Simulation summary

- monoclinic RbLiSnSe3 (P21/m, monoclinic): r2SCAN+rVV10 shifted to the HSE06 gap long-wavelength refractive index 2.50, optical permittivity ε_opt 6.23, 589 nm refractive index 2.96, optical birefringence (λ → ∞) 0.238, refractive-index anisotropy at 589 nm 0.587, direct optical absorption onset E_onset at 1 μm⁻¹ 1.88 eV
- tetragonal La2Cu3InSn4 (P-4m2, tetragonal): DFT (r2SCAN) imaginary dielectric function ε_2 (interband only) at 3 eV 15, imaginary dielectric function ε_2 (interband only) at 5 eV 8.4
- Ag5Br8 (C2/m): r2SCAN+rVV10 volume 27 Å³ per atom
- orthorhombic InAl7As8 (Pmm2, orthorhombic): SCAN (remark: doubtful) reciprocal of the direction-averaged inverse hole effective mass 0.267 mₑ
- MgZrO3 (R3c): DFT (r2SCAN) shear modulus μ 89 GPa, Young's modulus 226 GPa
- cubic In3GaSb4 (P-43m, cubic): the RPA on the bulk modulus (on r2SCAN's orbitals) bulk modulus K calculated within the RPA 19 GPa
- monoclinic ZrPtNi3Pd (Cm, monoclinic), Cm order with 33% unlike pairs: DFT (r2SCAN) heat of formation -0.5 eV/atom
- tetragonal Ga5N2P2Sb (I-4m2, tetragonal): PET-OMat-S (machine-learned potential) volume 18 Å³ per atom
- monoclinic Eu3VO5(OH)3 (P21/m, monoclinic): DFT (r2SCAN) V_zz(V) 4.15 ×10²¹ V/m², quadrupole asymmetry parameter for vanadium 0.27, magnitude of the V quadrupole coupling constant 5.21 MHz, V NQR frequency ν_NQR (highest line) 1.11 MHz
- orthorhombic BaMoOF4 (Pbcm, orthorhombic): r2SCAN+U shifted to the HSE06 gap long-wavelength refractive index 1.92, optical permittivity ε_opt 3.69, 589 nm refractive index 1.86, optical birefringence (λ → ∞) 0.523, refractive-index anisotropy at 589 nm 0.643, direct optical absorption onset E_onset at 1 μm⁻¹ 1.80 eV
- chromite (FeCr2O4): BEEF-vdW G_iso 60.0 GPa, aggregate Young's modulus 160 GPa, isotropic Poisson ratio ν 0.334, elastic modulus C11 209 GPa, elastic modulus C12 136 GPa, elastic modulus C13 136 GPa [experimental value: shear modulus 104.9 GPa (chromite, spinel, single crystal, 298 K), C11 322.5 GPa (chromite, single crystal, 298 K), C12 144 GPa (chromite, spinel, single crystal, 298 K)]
- orthorhombic Zn3O(SO4)2 (zinc oxysulfate) (Cmcm, orthorhombic): DFT (r2SCAN) density of states effective mass for electrons 0.45 mₑ, N_c at 300 K 7.7e+18 per cm³, energy distance from the lowest conduction band to the next 1.81 eV, hole mass 2.5 mₑ, DOS effective mass m*_DOS (holes) 2.6 mₑ, effective density of states in the valence band at 300 K 1e+20 per cm³
- orthorhombic BaSr2MnSe4 (Cmcm, orthorhombic): r2SCAN+rVV10 Ba 5p orbital occupancy per atom 6.0, centroid of the occupied Ba 5p PDOS (E_VBM = 0) -12.74 eV, Mn 3d orbital occupancy per atom 5.4, centroid of the occupied Mn 3d PDOS (E_VBM = 0) -2.57 eV, Se 4p orbital occupancy per atom 5.4, centroid of the occupied Se 4p PDOS (E_VBM = 0) -1.61 eV
- TaCrMn (Imma), (110) surface, ending in Ta over CrMn and, on the other side, ending in CrMn over Ta: DFT (r2SCAN) average surface energy of the two slab faces 2.84 J m-2, isotropic part of the mean tensile surface stress -0.7 N/m
- orthorhombic RbCeMgTe3 (Cmcm, orthorhombic): r2SCAN+rVV10 density of states effective mass for electrons 21 mₑ, N_c at 300 K 2.4e+21 per cm³, separation between the lowest conduction band and the next one of the same spin 0.00 eV, DOS effective mass m*_DOS (holes) 28 mₑ, effective density of states in the valence band at 300 K 3.8e+21 per cm³, spacing between the uppermost valence band and the next one of like spin 0.00 eV
- I-42d ZnSiAs2(101) on I-42d AgGaS2(101): hybrid DFT (HSE06) (remark: this method missed its lab check) band offset VBM(ZnSiAs2) − VBM(AgGaS2) 0.67 eV
- BaPr2Sc2O7 (P42/mnm), Ba vacancy, in the growth that favours it most: r2SCAN with HSE06 band edges (remark: further charges may be stable) formation energy with the Fermi level at midgap 0.60 eV
- scheelite-type PbWO4 (101)/Ir (001) interface: r2SCAN+rVV10 (remark: this method failed a lab check: a work of adhesion's change between two substrates) W_sep 0.92 J m-2, interfacial work of adhesion (bounded above by 2γ of the metal) 0.92 J m-2, contact angle 138 degrees
- InAl3P2SbAs (Cm): hybrid DFT (HSE06) electron effective mass m* 0.17 mₑ
- tetragonal AmMo2Si2C (P4/mmm, tetragonal): DFT (r2SCAN) magnetization 0.76 T, degree of spin polarisation at the Fermi energy 12 %
- rhombohedral YInS2 (R-3m, rhombohedral): WC lowest zone-center optical phonon frequency (negative if imaginary) 58.06 cm^-1
- BaAg2Sn (R-3m), Ag 3d core level, reference: silver, in space group 225: DFT (r2SCAN) electron binding energy with the Fermi level taken as zero 368.87 eV, XPS binding energy shift 0.57 eV, core-level binding energy shift due to initial-state effects 0.50 eV, final-state contribution to the core-level shift 0.07 eV
- monoclinic AsSeS (C2/m, monoclinic): r2SCAN with spin–orbit coupling (remark: The undoped crystal's own electrons and holes change the coefficient by 10 μV/K or more up to 10¹⁹ per cm³ at 600 K and up to 10²⁰ at 900 K, and the second set's often at heavier doping and lower temperature too. Those values, of which some even have their sign reversed, hang on the gap, and on giving electrons and holes the same relaxation time. r2SCAN usually makes a gap too narrow. HSE06 gives these bands a gap of 0.69 eV) thermoelectric power of the undoped crystal at 300 K -61 uV/K, thermoelectric power of the undoped crystal at 600 K -18 uV/K, thermoelectric power of the undoped crystal at 900 K -26 uV/K
- orthorhombic La2Ni9Ge (Cmmm, orthorhombic): DFT (r2SCAN) V_zz(La) 7.06 ×10²¹ V/m², quadrupole asymmetry parameter for lanthanum 0.28, magnitude of the La quadrupole coupling constant 35.2 MHz, La NQR frequency ν_NQR (highest line) 7.48 MHz, V_zz(Ge) -2.46 ×10²¹ V/m², quadrupole asymmetry parameter for germanium 0.82
- MgPbHg2S4 (Cm): DFT (r2SCAN) reciprocal of the direction-averaged inverse hole effective mass 0.857 mₑ
- AlPO4 (P21), +2.4% biaxial strain in the (001) plane: DFT (r2SCAN) volume 16 Å³ per atom [experimental value: unstrained AlPO4 (P3121): volume 12.89 Å³/atom (diffraction)]
- rhombohedral Mn4Co11Ge5 (R-3m, rhombohedral): DFT (r2SCAN) D_calc 8.87 g/cm³
- orthorhombic Cu2CdGeTe2S2 (Fmm2, orthorhombic): DFT (r2SCAN) distance between the nearest germanium and sulfur atoms 2.30 Å, distance between the nearest copper and sulfur atoms 2.32 Å, distance between the nearest copper and tellurium atoms 2.57 Å, distance between the nearest cadmium and sulfur atoms 2.62 Å
- orthorhombic SrNi2Ti2O7 (Fmm2, orthorhombic): r2SCAN+U hull distance 45 meV per atom, D_calc 5.18 g/cm³
- orthorhombic KHgRhF6 (Imma, orthorhombic): DFT (r2SCAN) distance between the nearest rhodium and fluorine atoms 1.97 Å, distance between the nearest mercury and fluorine atoms 2.22 Å, distance between the nearest potassium and fluorine atoms 2.77 Å
- monoclinic MnPd2Te6 (C2/m, monoclinic): hybrid DFT (HSE06) calculated band gap E_g 0.0 eV
- Lu2TiSnO7 (Fd-3m), random alloy: DFT (r2SCAN) heat of formation -3.2 eV/atom